W3BP2 [Amm2] was studied in GGA-PBE, where its calculated energy band gap equals 0.0 eV. Within GGA-PBE, ordered Na0.5Li0.5VCl3 [P312] is found to have a calculated energy band gap of 1.5 eV. ThSbTe [Immm] was studied in GGA-PBE, where its calculated energy band gap equals 0.0 eV. Experimentally, NaBr (Fm-3m) has an optical gap of 6.7 eV (lowest absorption peak). rock salt sodium bromide was studied in GW (G0W0@PBE), where its calculated energy band gap equals 6.6 eV. GeO(SO4) [C2/c] was studied in r2SCAN+D4, where its calculated energy band gap equals 4.4 eV. When unstrained C (diamond, Fd-3m) is measured, the band gap is 5.47 eV (300 K). Within optB88-vdW, C (carbon) [R-3m] (under biaxial strain of -1.5% in the (0001) plane) is found to have a calculated energy band gap of 0.0 eV. Within r²SCAN, MnCo4P [Pmn21] is found to have a calculated energy band gap of 0.0 eV. Ac2CdO2S2 [P-4m2] was studied in r²SCAN, where its calculated energy band gap equals 2.6 eV.